Simulation summary

crystal & symmetry & case & theory & remark & result & measured \\
\hline
Ca5Ge3O & #140 & - & r²SCAN & - & volume 24.5 Å³ per atom & - \\
LaYS3 & #11 & - & r²SCAN & - & electron mass (along b) 0.40 m_e; electron mass (at 7° from c) 0.58 m_e; electron mass (at 7° from the normal to the bc plane) 0.62 m_e & - \\
Ag2HgSnSe3S & Cm & holes & r2SCAN + SOC & The undoped crystal's own electrons and holes change the coefficient by 10 μV/K or more up to 10¹⁸ per cm³ at 300 K, up to 10¹⁹ at 600 K and up to 10²⁰ at 900 K, and the second set's often at heavier doping and lower temperature too. Those values, of which some even have their sign reversed, hang on the gap, and on giving electrons and holes the same relaxation time. r2SCAN usually makes a gap too narrow. HSE06 gives these bands a gap of 0.57 eV & highest power factor over relaxation time (with a coefficient of at least 100 microvolt per K, 300 K) 13 ×10¹⁰ W/(m K² s) & - \\
Ni4RuAl5 & #123 & - & r²SCAN & - & resistivity times mean free path along worst axis 15.8 ×10⁻¹⁶ Ω m² & - \\
Sb2(PO4)3 & #148 & - & r²SCAN & - & elastic constant (C15) 1.2 GPa & - \\
spinel ZnCo2O4 & - & - & HSE & - & formation energy -1.47 eV per atom & - \\
C2F4 & #14 & pressurized to 2 GPa & rVV10 & - & lowest optical phonon at the zone centre (negative if imaginary) 72.35 cm⁻¹ & - \\
CdS0.875Se0.125/Hg0.5625Cd0.4375S grown on InP(001) & - & - & HSE06 + SOC & - & electron barrier from the first layer into the second -0.645 eV; hole barrier from the first layer into the second -0.279 eV; calculated first layer's gap 1.969 eV; calculated second layer's gap 1.044 eV & - \\
Sr3Au8Ge3 & Pnnm & neutral Sr vacancy, site 4g at 0.01 0.3 0, Sr-rich & r²SCAN & - & unrelaxed formation energy 3.54 eV & - \\
WZr2Mo2C5 & #160 & - & PET-OMAD-S (machine-learned potential) & - & formation energy -0.33 eV per atom & - \\
Tl2HfSe3 & #11 & - & r2SCAN+rVV10 & - & volume 27.8 Å³ per atom & volume = 27.78 Å³/atom (296 K, diffraction) \\
LaPtI & #164 & 2D form, layer count 2 & r2SCAN+D3(BJ) & - & cleavage energy 0.25 J/m² & - \\
MgAl10O16 & #160 & at 300 kelvin & r²SCAN & - & lattice thermal conductivity (a) 26 W/(m K); lattice thermal conductivity (b) 26 W/(m K); lattice thermal conductivity (c) 25 W/(m K) & - \\
Ba2MgF6 & #164 & - & r²SCAN & - & gap slope with pressure 36.2 meV/GPa; calculated gap slope with log volume -2.87 eV; calculated least direct gap slope with log volume -3.84 eV; hydrostatic bulk modulus 79.5 GPa & - \\
Fm-3m NbN(100) on Fm-3m PbSe(100) & - & - & r2SCAN+rVV10 & - & shortest distance across 2.87 Å & - \\
Y4GaN5 & #31 & - & r²SCAN & - & calculated band gap 0.90 eV & - \\
K3AsSe3 & #198 & at 300 kelvin & r2SCAN+rVV10 & - & frequency below which heat is carried in 100 nm grains (50%) 23 cm-1; frequency below which heat is carried in 100 nm grains (90%) 98 cm-1 & - \\
Ti6AlP2 & #189 & - & r²SCAN & - & interband ε2 (0.5 eV) 39; interband ε2 (0.75 eV) 38; interband ε2 (1 eV) 39; interband ε2 (1.25 eV) 48; interband ε2 (1.5 eV) 35; interband ε2 (2 eV) 19 & - \\
AgRuTeO6 & #163 & at 300 kelvin & r²SCAN & - & frequency below which heat is carried in 100 nm grains (50%) 71 cm-1; frequency below which heat is carried in 100 nm grains (90%) 275 cm-1 & - \\
Rb2RuCl4F2 & #12 & - & r2SCAN+rVV10 & - & volume 24.3 Å³ per atom & - \\
ScGe/AlAs (001) interface & - & - & r2SCAN with HSE06 band edges & this method failed its lab check & electron barrier 0.37 eV; hole barrier 1.62 eV & - \\
Ca4Zn3Si & #25 & - & r²SCAN & - & elastic constant (C11) 82.4 GPa; elastic constant (C12) 24.5 GPa; elastic constant (C13) 26.3 GPa; elastic constant (C22) 61.4 GPa; elastic constant (C23) 26.1 GPa; elastic constant (C33) 57.3 GPa & - \\
Pt2As & C2/m & - & r²SCAN & - & interband ε2 (3 eV) 17; interband ε2 (5 eV) 9.4 & - \\
RuIr3Ga4 & #229 & - & r²SCAN & - & formation energy -0.48 eV per atom & - \\
SnVO4 & I41md & - & r2SCAN+U & - & formation energy -2.18 eV per atom & - \\
Na6CdO4 & P42/nmc & at 300 K & r²SCAN & - & median free path (heat carriers) 37 nm; median speed (heat carriers) 2.9 km/s; median lifetime (heat carriers) 11 ps & - \\
RbF & - & Rb migration by the vacancy mechanism, rock-salt, charge -1 & CCSD(T) embedded in RPA+ & - & migration barrier (one hop, over the shortest distance, 3.99 Å) 0.74 eV & - \\
ZnS2O7 & #2 & mobile holes (h⁺) & r2SCAN + SOC & The holes are so heavy that they may hop rather than move in bands, which the calculation assumes & Seebeck coefficient at 300 K (doping 1e+18 per cm³) 740 μV/K; Seebeck coefficient at 300 K (doping 1e+19 per cm³) 541 μV/K; Seebeck coefficient at 300 K (doping 1e+20 per cm³) 344 μV/K; Seebeck coefficient at 300 K (doping 1e+21 per cm³) 148 μV/K & - \\
CdMnCr4Se8 & #216 & lattice fixed to that of MgMnCr4Se8 & PBEsol+DMFT & - & largest lasting moment of a d shell in the paramagnet 4.748 μB; largest instantaneous moment of a d shell 4.777 μB & - \\
ScNi4Ga & #216 & - & r²SCAN & - & volume 12.5 Å³ per atom & - \\
BiF3 & #62 & - & r²SCAN & - & rms displacement at 298 K (Bi, a) 0.084 Å; rms displacement at 298 K (Bi, b) 0.081 Å; rms displacement at 298 K (Bi, c) 0.096 Å; rms displacement at 298 K (F, a) 0.122 Å; rms displacement at 298 K (F, b) 0.110 Å; rms displacement at 298 K (F, c) 0.124 Å & - \\
MoSi2N4/WSe2 van der Waals heterostructure & - & - & r2SCAN+rVV10 & - & binding energy 19.2 meV/Å²; spacing 3.41 Å; interface dipole -0.124 eV & - \\